Computed values

NiIrO4 (space group Cmmm) / PBEsol+DMFT at 600 K / magnetic-ion contribution to the states at the poorer edge of the DMFT gap (0 if there is no gap or a wide band sets it): 0.00 % / electronic heat capacity coefficient by DMFT: 33.0 mJ/(mol K²)
rock-salt HfN (space group Fm-3m, no. 225) / r2SCAN meta-GGA / equilibrium volume at 300 K: 11.69 A^3/atom / crystal density (300 K): 13.67 g/cm^3 / static-lattice bulk modulus: 282 GPa / inverse compressibility at 0 K: 276 GPa / inverse compressibility at 300 K: 273 GPa / heat capacity Cp at 300 K: 41.0 J/(mol K) [measured: volume = 11.53 Å³/atom (diffraction), density = 13.84 g/cm³ (cubic, theoretical), bulk modulus = 260 GPa, heat capacity = 40.4 J/(mol K)]
BiCu₃O₆ (space group Cmmm, no. 65) / r²SCAN, harmonic, at constant volume / isochoric heat capacity at 298 K from r2SCAN harmonic lattice dynamics: 200 J/(mol K)
Sc₂IrCoGa₄ (space group Amm2, no. 38) / PBEsol+DMFT / Sommerfeld parameter γ: 14.392 mJ/(mol K²)
CSi₅ (space group Imm2, no. 44) / PET-OMAD-S (machine-learned potential) / lowest optical phonon frequency at Γ (imaginary shown as negative): 138.8 cm⁻¹ / coefficient of linear expansion at 300 K averaged over the three principal axes: 2.711 10⁻⁶/K / thermodynamic Grüneisen parameter γth at 300 K: 0.484 / isobaric heat capacity Cp at T = 300 K: 111.48 J/(mol K) / entropy at 298.15 K: 102.90 J/(mol K)
NaC3 (space group P-3m1) / r²SCAN+rVV10, quasi-harmonic to first order, at constant pressure, with the electrons' part, if any / CP (r²SCAN, T = 300 K): 54.0 J/(mol K)
FeCo₂Pt₅ (space group Pbam, no. 55) / r2SCAN meta-GGA / distance to the convex hull: 28 meV per atom / atomization energy per atom: 5.52 eV/atom / DOS at EF: 0.63 per eV per atom / γ_band: 11.92 mJ/(mol K²) / density: 16.91 g/cm^3 / SOC-corrected formation energy: -0.188 eV/atom
Ca₃Pd₇Ag₂ (space group R-3m, no. 166) / r2SCAN meta-GGA / distance to the convex hull: 9 meV per atom / atomization energy per atom: 3.94 eV/atom / DOS at EF: 0.36 per eV per atom / γ_band: 10.2 mJ/(mol K²) / density: 7.95 g/cm^3
FePd₈In₂ (space group Immm, no. 71) / r2SCAN meta-GGA / distance to the convex hull: 91 meV per atom / atomization energy per atom: 4.16 eV/atom / DOS at EF: 0.57 per eV per atom / γ_band: 14.7 mJ/(mol K²) / density: 10.51 g/cm^3
La4PtTe2S (space group P2/m) / r²SCAN+rVV10 / distance to the convex hull: 29 meV per atom / atomization energy per atom: 5.71 eV/atom / DOS at EF: 0.58 per eV per atom / γ_band: 10.96 mJ/(mol K²) / density: 7.12 g/cm^3 / SOC-corrected formation energy: -1.811 eV/atom
Th₃AuC (space group Cmcm, no. 63) / r2SCAN meta-GGA / distance to the convex hull: 0.0 meV per atom / atomization energy per atom: 6.28 eV/atom / DOS at EF: 0.74 per eV per atom / γ_band: 8.70 mJ/(mol K²) / density: 12.16 g/cm^3 / SOC-corrected formation energy: -0.540 eV/atom
CdIn₇ (space group Fm-3m, no. 225) / r²SCAN, harmonic, at constant volume / isochoric heat capacity at 298 K from r2SCAN harmonic lattice dynamics: 197.6 J/(mol K)
Ti₂Pt₂In (space group P4/mbm, no. 127) / r2SCAN meta-GGA / distance to the convex hull: 14 meV per atom / atomization energy per atom: 5.48 eV/atom / DOS at EF: 0.64 per eV per atom / γ_band: 7.60 mJ/(mol K²) / density: 11.67 g/cm^3 / SOC-corrected formation energy: -0.849 eV/atom
Ag2NiMnO4 (space group P2/m) / r²SCAN+U / CV,m at 50 K: 29.6 J/(mol K) / CV,m at 100 K: 67.2 J/(mol K) / CV,m at 200 K: 124.8 J/(mol K) / CV,m at 298 K: 156.0 J/(mol K) / CV,m at 600 K: 186.4 J/(mol K) / CV,m at 1000 K: 194.4 J/(mol K)
CaGd₂Cu₂Al₇ (space group R-3m, no. 166) / r2SCAN meta-GGA / distance to the convex hull: 2 meV per atom / atomization energy per atom: 4.06 eV/atom / DOS at EF: 0.34 per eV per atom / γ_band: 9.6 mJ/(mol K²) / density: 4.96 g/cm^3
InIr₂Te₃ (space group P-3m1, no. 164) / r²SCAN+rVV10 / distance to the convex hull: 112 meV per atom / atomization energy per atom: 4.46 eV/atom / DOS at EF: 0.58 per eV per atom / γ_band: 8.22 mJ/(mol K²) / density: 10.25 g/cm^3 / SOC-corrected formation energy: -0.220 eV/atom
ZrPd6Pt5 (space group Immm) / r2SCAN meta-GGA / distance to the convex hull: 43 meV per atom / atomization energy per atom: 5.24 eV/atom / DOS at EF: 1.07 per eV per atom / γ_band: 30.2 mJ/(mol K²) / density: 15.27 g/cm^3 / SOC-corrected formation energy: -0.347 eV/atom
PdPt3Au (space group C2/m) / r2SCAN meta-GGA / distance to the convex hull: 79 meV per atom / atomization energy per atom: 4.88 eV/atom / DOS at EF: 1.05 per eV per atom / γ_band: 12.45 mJ/(mol K²) / density: 18.7 g/cm^3 / SOC-corrected formation energy: 0.034 eV/atom
ZnMo₂O₇ (space group P2₁, no. 4) / r2SCAN meta-GGA / vibrational entropy at 50 K: 30 J/(mol K) / vibrational entropy at 100 K: 77 J/(mol K) / vibrational entropy at 200 K: 164 J/(mol K) / vibrational entropy at 298 K: 231 J/(mol K) / vibrational entropy at 600 K: 376 J/(mol K) / vibrational entropy at 1000 K: 495 J/(mol K)
IrAg₂Sn₈ (space group P-1, no. 2) / r2SCAN meta-GGA / distance to the convex hull: 132 meV per atom / atomization energy per atom: 3.49 eV/atom / DOS at EF: 0.40 per eV per atom / γ_band: 10.4 mJ/(mol K²) / density: 7.94 g/cm^3 / SOC-corrected formation energy: 0.056 eV/atom
ScPd₂Si₂ (space group P4/nmm, no. 129) / r2SCAN meta-GGA / distance to the convex hull: 66 meV per atom / atomization energy per atom: 5.09 eV/atom / DOS at EF: 0.51 per eV per atom / γ_band: 6.00 mJ/(mol K²) / density: 6.47 g/cm^3
VFeRh₂ (space group P4/mmm, no. 123) / r2SCAN meta-GGA / distance to the convex hull: 0.0 meV per atom / atomization energy per atom: 5.40 eV/atom / DOS at EF: 0.72 per eV per atom / γ_band: 6.80 mJ/(mol K²) / density: 9.75 g/cm^3
LaZrCo₂Si₂ (space group P-3m1, no. 164) / PBEsol+DMFT / Sommerfeld parameter γ: 15.348 mJ/(mol K²)
ZrCu₃Ga (space group P2₁/m, no. 11) / r2SCAN meta-GGA / distance to the convex hull: 97 meV per atom / atomization energy per atom: 4.26 eV/atom / DOS at EF: 0.48 per eV per atom / γ_band: 5.65 mJ/(mol K²) / density: 8.11 g/cm^3
Rb₂Ag₃PaBr₁₂ (space group R-3m, no. 166) / r²SCAN+rVV10 / distance to the convex hull: 94 meV per atom / atomization energy per atom: 3.06 eV/atom / DOS at EF: 0.06 per eV per atom / γ_band: 2.5 mJ/(mol K²) / density: 3.86 g/cm^3 / SOC-corrected formation energy: -1.068 eV/atom
TaIr₅Ga₄ (space group P4/mmm, no. 123) / r2SCAN meta-GGA / distance to the convex hull: 86 meV per atom / atomization energy per atom: 6.01 eV/atom / DOS at EF: 0.26 per eV per atom / γ_band: 6.0 mJ/(mol K²) / density: 16.61 g/cm^3 / SOC-corrected formation energy: -0.491 eV/atom
FeCoNi₂ (space group P4/mmm, no. 123) / r2SCAN meta-GGA / distance to the convex hull: 23 meV per atom / atomization energy per atom: 4.78 eV/atom / DOS at EF: 0.59 per eV per atom / γ_band: 5.56 mJ/(mol K²) / density: 8.87 g/cm^3
PtSn2 / r2SCAN meta-GGA / relative volume change upon formation from the pure elements: -3.36 % / enthalpy of formation: -151.2 kJ/mol / E_hull (compound itself excluded from the hull): -6.9 kJ/mol / Young modulus: 82.4 GPa / inverse volume compressibility: 106 GPa / shear modulus of elasticity: 30 GPa
LaAs₂P (space group Pm, no. 6) / r2SCAN meta-GGA / distance to the convex hull: 43 meV per atom / atomization energy per atom: 4.17 eV/atom / DOS at EF: 0.014 per eV per atom / γ_band: 0.12 mJ/(mol K²) / density: 5.57 g/cm^3
ordered Ta₀.₂₅Nb₀.₇₅Co₂Al (space group Pm-3m, no. 221) / PBEsol+DMFT / Sommerfeld parameter γ: 23.212 mJ/(mol K²)
Pt₃Rh (space group Pm-3m, no. 221) / PBEsol+DMFT / Sommerfeld parameter γ: 20.600 mJ/(mol K²)
Ba4Au3Si20 (space group Pm-3n) / r²SCAN, quasi-harmonic to first order, at constant pressure, with the electrons' part, if any / CP (r²SCAN, T = 300 K): 602 J/(mol K)